| crystal | symmetry | case | functional | remark | result | measured |
|---|---|---|---|---|---|---|
| Fr2Pb3O6 | No. 12 | - | r2SCAN meta-GGA | - | effective mass of holes in a direction inclined at 20° to [101] 2.9 m_0; effective mass of holes in a direction inclined at 8° to [10−1] 13 m_0; hole effective mass along b 14 m_0 | - |
| Sr2CrO3Cl | No. 129 | - | r2SCAN+U | - | energy separation to the next valence band of the same spin 0.00 eV | - |
| Sc2O2S | No. 194 | S_O center | r2SCAN with HSE06 band edges | - | (+1/0) charge transition level above the VBM 0.12 eV; (+1/0) charge transition level below the CBM 3.07 eV | - |
| BaCu2SnS4 | No. 5 | electrons | r2SCAN + SOC | - | thermopower S with 1e+18 carriers/cm³ at 300 K -358 μV/K; thermopower S with 1e+19 carriers/cm³ at 300 K -173 μV/K; thermopower S with 1e+20 carriers/cm³ at 300 K -51 μV/K; thermopower S with 1e+21 carriers/cm³ at 300 K -27 μV/K | - |
| Mn2FeIn | No. 216 | - | r2SCAN+rVV10 | not the ground state | heat of formation 0.14 eV per atom | - |
| Nb2IrPt5 | I4/mmm | -3% uniaxial strain along [100] | HSE06 hybrid DFT | - | wavenumber of the lowest-lying optical phonon at the Brillouin zone centre (negative if imaginary) 57.09 cm⁻¹ | - |
| t-Se | - | - | HSE06 + SOC | - | undoped a-axis Seebeck coefficient at 900 K -71 μV/K; intrinsic c-axis thermopower at 900 K -67 μV/K | - |
| Pb3SiC | No. 8 | - | r2SCAN meta-GGA | - | heat of formation 0.71 eV per atom | - |
| Heusler Co2FeSn | No. 225 | - | r2SCAN meta-GGA | - | L* value 82; CIELAB a* 2; CIELAB b* 15; C*ab 15 | - |
| Sr2BiGaS5 | No. 36 | at 600 K | r2SCAN+rVV10 | - | lattice contribution to the thermal conductivity 0.93 W/(m K); isotopically pure κph 0.93 W/(m K); lattice thermal conductivity including grain-boundary scattering (100 nm grains) 0.81 W/(m K); thermal diffusivity due to phonons 0.55 mm²/s; isochoric heat capacity per unit volume 1.68 MJ/(m³ K); anharmonic phonon linewidth as a percentage of phonon frequency (weighted by heat capacity) 5.6 | - |
| amorphous As12S48Se40 | - | - | r2SCAN with HSE06's shift | a learned potential made the glass | refractive index (1550 nm) 2.452 | - |
| C12H17PS3 | No. 4 | - | r2SCAN+rVV10 | - | mean Bader basin volume V_Bader of C 10.7 Å³; mean Bader basin volume V_Bader of H 6.3 Å³; mean Bader basin volume V_Bader of P 6.9 Å³; mean Bader basin volume V_Bader of S 28.8 Å³ | - |
| Cr3GeC2 | No. 194 | - | r2SCAN meta-GGA | - | wavelength of the reflectance dip 450 nm; reflectivity at the dip wavelength 41 % | - |
| Rh3Bi | No. 221 | - | r2SCAN meta-GGA | - | elastic constant C11 301 GPa; elastic constant C12 150 GPa; elastic constant C44 110 GPa | - |
| ThZr2F12 | No. 12 | - | r2SCAN meta-GGA | - | frequency of the strongest IR mode 441 cm⁻¹; integrated IR intensity (strongest peak) 887 km/mol; total IR intensity 7141 km/mol; ωLO,max 629 cm⁻¹ | - |
| P6/mmm YSi2(10-11) on Cmc21 WP2(111) | - | - | r2SCAN+rVV10 | - | W_sep 2.09 J/m^2; d_min (film–substrate) 2.43 Å; V_CPD -0.54 eV | - |
| MgPo | No. 216 | - | r2SCAN meta-GGA | - | modulus of rigidity 12 GPa; elastic modulus 31 GPa | - |
| Sr2Ca2Bi2Se | I4/mmm | - | r2SCAN + SOC | The undoped crystal's own electrons and holes change the coefficient by 10 μV/K or more up to 10¹⁸ per cm³ at 900 K, and the second set's often at heavier doping and lower temperature too. Those values hang on the gap, and on giving electrons and holes the same relaxation time. r2SCAN usually makes a gap too narrow. HSE06 gives these bands a gap of 0.48 eV | intrinsic σ/τ along the a axis at 300 K 8.6e-06 ×10¹⁸ per Ω m s; intrinsic σ/τ along the a axis at 600 K 0.0082 ×10¹⁸ per Ω m s; intrinsic σ/τ along the a axis at 900 K 0.11 ×10¹⁸ per Ω m s; intrinsic electrical conductivity in the c direction divided by the relaxation time at 600 K 0.0094 ×10¹⁸ per Ω m s; intrinsic electrical conductivity in the c direction divided by the relaxation time at 900 K 0.11 ×10¹⁸ per Ω m s | - |
| C18H12 | No. 15 | - | r2SCAN+D3(BJ) | - | volume per atom 9.2 Å^3/atom | volume 9.49 Å³/atom (125 K, diffraction) |
| Ag2HgSiSeS3 | No. 7 | - | DD-r2SCANH with spin-orbit coupling | - | theoretical bandgap energy 2.09 eV | - |
| KNaNb2O6 | No. 6 | -1.5% biaxial strain in the (001) plane | r2SCAN meta-GGA | - | static dielectric constant ε0 45.7 | unstrained K0.5Na0.5NbO3 (alloy, orthorhombic perovskite, Amm2): static permittivity 400 (ceramic, 298 K, at 1 kHz, 92% dense) |
| In7NP6 | No. 160 | - | DFT (PBEsol) | - | theoretical bandgap energy 0.00 eV | - |
| FeBe2Si3 | No. 108 | - | r2SCAN meta-GGA | - | compression modulus 140 GPa | - |
| Sn2OF5 | No. 12 | Cl_O center, 1 in 4 | r2SCAN meta-GGA | doubtful: a label or description may not fit the structure that was computed | average nearest-neighbor distance at the 3-coordinate dopant site 2.552 Å | - |
| ordered Ga0.5Al0.5N | No. 156 | - | r2SCAN meta-GGA | - | valence-band separation Ev1 − Ev2 0.00 eV | - |
| V3W5 | No. 123 | - | DFT-LDA | - | DOS within ~0.2 eV of EF 0.531 states/eV per atom | - |
| amorphous lanthanum zirconium oxynitride (Zr/(La+Zr) = 0.5, N/(N+O) = 0.25) | - | - | r2SCAN+rVV10 | a learned potential made the glass | ρ 5.83 g cm⁻³ | - |
| La3ScO6 | R-3 | holes | HSE06 + SOC | The holes are so heavy that they may hop rather than move in bands, which the calculation assumes | thermopower S with 1e+18 carriers/cm³ at 600 K 825 μV/K; thermopower S with 1e+19 carriers/cm³ at 600 K 627 μV/K; thermopower S with 1e+20 carriers/cm³ at 600 K 429 μV/K; thermopower S with 1e+21 carriers/cm³ at 600 K 231 μV/K | - |
| VCrRuGe | F-43m | - | r2SCAN meta-GGA | - | occupation n_3d per V atom 3.8; occupied V 3d band centre relative to EF -2.64 eV; occupation n_3d per Cr atom 5.3; occupied Cr 3d band centre relative to EF -2.21 eV; occupation n_4d per Ru atom 7.5; occupied Ru 4d band centre relative to EF -3.40 eV | - |
| AgPS | No. 62 | - | r2SCAN meta-GGA | - | heat of formation -0.17 eV per atom | - |
| alpha-La2S3 | - | H_i center | HSE06 hybrid DFT | - | (+1/−1) charge transition level above the VBM 1.48 eV; (+1/−1) charge transition level below the CBM 0.25 eV | - |
| Be2Si2As3P | No. 5 | - | r2SCAN meta-GGA | - | specific heat capacity at 300 K 0.487 kJ/(kg K) | - |